First-principles data

Task: estimate the HSEsol result for Lu2GaAlO6 (Cm).
Answer: calculated E_g (direct) 5.008 eV

Q: What does HSE06 give for rutile MnF2?
A: The total magnetic moment per atom is 0.00 μ_B/atom.

Task: estimate the r2SCAN result for PtRu2 (P-3m1).
Answer: atomic volume 14.1 Å³/atom

Q: What does PBE give for Sc4AlN5 (R-3m)?
A: The calculated band-gap energy is 0.20 eV.

Q: What does r2SCAN give for BeSi4As2 (I41/amd)?
A: The total magnetic moment per atom is 0.00 μ_B/atom.

Task: estimate the r2SCAN with the coupling to phonons result for zincblende PdH.
Answer: r2SCAN Sommerfeld coefficient 1.41 mJ/(mol K²)

Task: estimate the MACE-MPA-0 (machine-learned potential) result for Al2PAs (R-3m).
Answer: frequency of the lowest Γ-point optical mode (negative values denote imaginary frequencies) 113.8 cm-1

Q: What does Stillinger-Weber (force field) give for CdTe (under biaxial strain of +3% in the (001) plane) (remark: without LO-TO splitting)?
A: The highest Γ-point phonon frequency is 167 cm-1.
Experiment gives unstrained CdTe (F-43m) a highest zone-centre phonon of 141 cm⁻¹ (Raman scattering).